DFT results

| compound | symmetry | system | expt. | method | remark | result |
|---|---|---|---|---|---|---|
| YbLaO3 | Pnma | - | - | DFT-r2SCAN | - | 5d-projected electron count per La site in the occupied bands 1.2; occupied La 5d band centre relative to the VBM -2.93 eV; 4f-projected electron count per La site in the occupied bands 0.2; occupied La 4f band centre relative to the VBM -2.12 eV; 5d-projected electron count per Yb site in the occupied bands 1.1; occupied Yb 5d band centre relative to the VBM -3.05 eV |
| CsCl-type H4NF | - | - | H4NF (solid, P63mc): refractive index 1.312 (extrapolated to infinite wavelength) | DFT-r2SCAN | - | average electronic part of the relative permittivity 2.380; n∞ (orientational average) 1.543; linear birefringence (e-ray index minus o-ray index) 0.000 |
| Ca4P6N12S | I-43m | - | - | DFT-r2SCAN | - | highest linear electro-optical (Pockels) coefficient 0.99 pm/V; largest EO figure of merit n³r 7.29 pm/V; largest electro-optic n³r normalised to the permittivity along the field 0.67 pm/V; refractive index 1.943 |
| Nb2TaN3 | P-6 | - | - | DFT-r2SCAN | - | modulus of elasticity in shear 185 GPa; elastic modulus 463 GPa |
| a-Zr–Hf–Si–O (22.3 at.% Zr, 8.3 at.% Hf, 2.7 at.% Si and 66.7 at.% O) | - | - | - | r2SCAN+rVV10 | a learned potential made the glass; this method failed its lab check; its conductivities tend to be low | diffuson thermal conductivity (Allen-Feldman) at 300 K 0.947 W/(m K); thermal diffusivity (300 K) 0.374 mm²/s |
| cubic NbKO3 | - | - | - | DFT-HSE06 | - | theoretical band-gap energy 2.8 eV |
| zinc blende GaN | - | - | band gap 3.23 eV (β, 300 K, direct) | BEEF-vdW | - | theoretical lowest direct bandgap 1.573 eV |
| AlGa2N3 | P3m1 | - | - | DFT-PBEsol | without LO-TO splitting | maximum zone-center phonon frequency (no LO-TO splitting) 746 cm^-1 |
| Sr2Ni2Sn2N | C2/m | - | - | DFT-r2SCAN | - | density of states at the Fermi energy 0.46 per eV per atom |
| α′-InAg3 | Pm-3m | +2.4% uniaxial strain along [110] | unstrained InAg3 (Pm-3m): volume 17.79 Å³/atom (diffraction) | DFT-PBEsol | - | volume per atom 18 Å³ per atom |
| (11-20) TlLuS2 surface | R-3m | 7.7 Å film | - | HSEsol | - | CBM depth below vacuum 3.0 eV |
| Ta2Se3S | P-6m2 | - | - | r2SCAN+rVV10 | - | 5d-projected electron count per Ta site in the occupied bands 3.8; 4p-projected electron count per Se site in the occupied bands 4.3; Se 4p-band center vs. EF (occupied states) -3.13 eV; 3p-projected electron count per S site in the occupied bands 4.5; S 3p-band center vs. EF (occupied states) -3.43 eV |
| Ag4BaO3 | Ibam | - | - | DFT-r2SCAN | - | volume per atom 18 Å³ per atom |
| Cl interstitial at the interface between C49-TiSi2(010) and Si0.5Ge0.5(001) | - | 1.62×10¹⁴ per cm² | - | DFT-HSE06 | a lone dopant may differ; an idealized interface; the same calculation in r2SCAN failed its lab check | E(interstitial in Si0.5Ge0.5 bulk) − E(main interface site) 2.99 eV; E(interstitial at interface) − E(main interface site) 0.00 eV; ΔE for the interstitial in bulk C49-TiSi2 vs. the main interface site 6.82 eV |
| La5Ge3N9 | Aea2 | - | - | DFT-r2SCAN | - | theoretical smallest direct band-gap energy Eg,dir 2.55 eV |
| SnSc2RbO2 | P-3m1 | - | - | DFT-r2SCAN | - | mass density 5.11 g cm⁻³; energy relative to competing phases 274 meV/atom; atomisation energy per atom 5.03 eV atom⁻¹; D(EF) 0.34 per eV per atom |
| GdNa9Ge4S12 | C2 | - | - | DFT-r2SCAN | - | average QTAIM charge of Na 0.87 e; average QTAIM charge of Gd 1.96 e; average QTAIM charge of Ge 1.07 e; average QTAIM charge of S -1.17 e |
| AlWO4 | Cmmm | - | AlWO4 (C2/m): volume 9.78 Å³/atom (diffraction) | DFT-HSE06 | - | volume per atom 10 Å³ per atom |
| SrO | P63/mmc | - | SrO (Fm-3m): highest zone-centre phonon 224.2 cm⁻¹ (TO mode) | PET-OMAD-S (machine-learned potential) | without LO-TO splitting | maximum zone-center phonon frequency (no LO-TO splitting) 463 cm^-1 |
| Ga3La2Ge | Pmm2 | - | - | DFT-r2SCAN | - | volume per atom 24 Å³ per atom |
| MoNbCSn | P-3m1 | - | - | DFT-PBEsol | - | resistivity ρ at 300 K 31 micro-ohm cm |
| TaAlO4 | C2/m | - | - | DFT-r2SCAN | - | net magnetic moment μ 0.0 Bohr magnetons per atom |
| V7O13 | P1 | - | - | r2SCAN+U | - | modulus of elasticity in shear 98.1 GPa; elastic modulus 252 GPa; Poisson's ratio (μ) 0.29; mass density 4.65 g cm⁻³; B 196 GPa; universal anisotropy index (5G_V/GR + KV/KR − 6) 0.28 |
| Sr2SiF8 | C2/m | - | - | r2SCAN+SOC | - | energy separation of the spin-split valence bands 0.00 meV; linear-in-k valence-band spin-splitting parameter 0.00 eV Å; CB spin splitting 0.00 meV; linear spin-splitting coefficient of the conduction band 0.00 eV Å |
| a-Al–Zr–Y–O (26.2 at.% Al, 7.7 at.% Zr, 4.6 at.% Y and 61.5 at.% O) | - | - | - | r2SCAN with HSE06's shift | a learned potential made the glass | theoretical E_Tauc 5.542 eV; refractive index n at λ = 633 nm 1.823 |
| Na3VBr6 | C2 | - | - | r2SCAN+SOC | - | μ_orb of V (spins ∥ b) -0.031 μB |
| CsCl-type IrSc | - | - | - | DFT-r2SCAN | - | reflectivity at 450 nm 30 %; reflectivity at 550 nm 56 %; reflectivity at 633 nm 66 %; reflectivity at 650 nm 68 % |
| RaPoO3 | P21/m | - | - | r2SCAN+rVV10 | - | density-of-states mass of conduction electrons 2.8 m₀; conduction band effective density of states Nc at 300 K 1.2e+20 cm^-3; ΔE to next CB 1.06 eV; effective mass of a hole (m*h) 0.54 m₀; mdh* 3.3 m₀; valence band effective density of states Nv at 300 K 1.5e+20 cm^-3 |
| Ba2Sr2Pt2AuZn | P-6m2 | 2 + 2 superlattice | - | DFT (LDA) | - | density of states within about 0.4 eV of the Fermi energy 0.679 states/eV per atom |
| SnO2 | Pbca | - | - | HSEsol | - | net magnetic moment μ 0.0 Bohr magnetons per atom |
| Ti2NbSn | P4/mmm | Hf substituting for Ti, 1 in 16 | - | DFT-PBEsol | - | density of states within about 0.4 eV of the Fermi energy 0.847 states/eV per atom |
| K3NpO8 | P21/c | - | - | DFT-r2SCAN | - | formation energy relative to the convex hull 55 meV/atom; atomisation energy per atom 4.24 eV atom⁻¹; mass density 3.83 g cm⁻³; spin-orbit-corrected formation energy per atom -1.797 eV atom⁻¹ |